Simulation summary

Ca3Mo2Si4O14 [C2/c]
functional: r2SCAN+U
magnetic moment: 0.00 μ_B/atom

Sb2Se3 [P21/m, no. 11]
functional: r2SCAN+rVV10
hull distance: 43 meV per atom
crystal binding energy relative to isolated atoms: 2.98 eV per atom
mass per unit volume: 5.65 g/cm^3
ΔHf (incl. SOC): -0.237 eV per atom
experiment: Sb2Se3 (Pnma): cohesive energy = 2.82 eV per atom (heats of formation), formation enthalpy = -128.7 kJ/mol (298.15 K); Sb2Se3 (orthorhombic, Pnma): density = 5.81 g/cm³ (298 K)

KLuPo2 [R-3m, no. 166]
functional: r2SCAN+rVV10
Lu–Po nearest-neighbor distance: 3.12 Å
K–Po nearest-neighbor distance: 3.53 Å

CO2 [Pa-3, no. 205], at 4 GPa
functional: r2SCAN+D3(BJ)
cell volume per atom: 11.4 Å3/atom
experiment: CO2 (Pa-3) at ambient pressure: volume = 14.82 Å³/atom (150 K, diffraction)